## monoclinic HfO<sub>6</sub>Si<sub>2</sub> (C2/c)
r2SCAN meta-GGA results
highest phonon frequency: 1195 cm-1
highest longitudinal phonon frequency at gamma: 1195 cm-1
mean phonon frequency: 498 cm-1
Debye temperature of the mean phonon frequency: 955 K
widest phonon gap: 0 cm-1
zero point energy: 92.6 meV/atom

## Ba3In2P4 (Pnnm)
r²SCAN+rVV10 results
highest phonon frequency: 317 cm-1
highest longitudinal phonon frequency at gamma: 317 cm-1
mean phonon frequency: 155 cm-1
Debye temperature of the mean phonon frequency: 298 K
widest phonon gap: 29 cm-1
zero point energy: 28.9 meV/atom

## monoclinic lead(II) titanate (P2<sub>1</sub>/m)
r2SCAN meta-GGA results
highest phonon frequency: 868 cm-1
highest longitudinal phonon frequency at gamma: 868 cm-1
mean phonon frequency: 321 cm-1
Debye temperature of the mean phonon frequency: 616 K
widest phonon gap: 15 cm-1
zero point energy: 59.7 meV/atom
observed: PbTiO3 (P4mm): Debye temperature = 337 K (polycrystal, calorimetric, specific heat)

## Ag4CuF5 (I4/m)
r2SCAN meta-GGA results
remark: has imaginary modes; may be too low, without LO-TO splitting
highest phonon frequency: 620 cm-1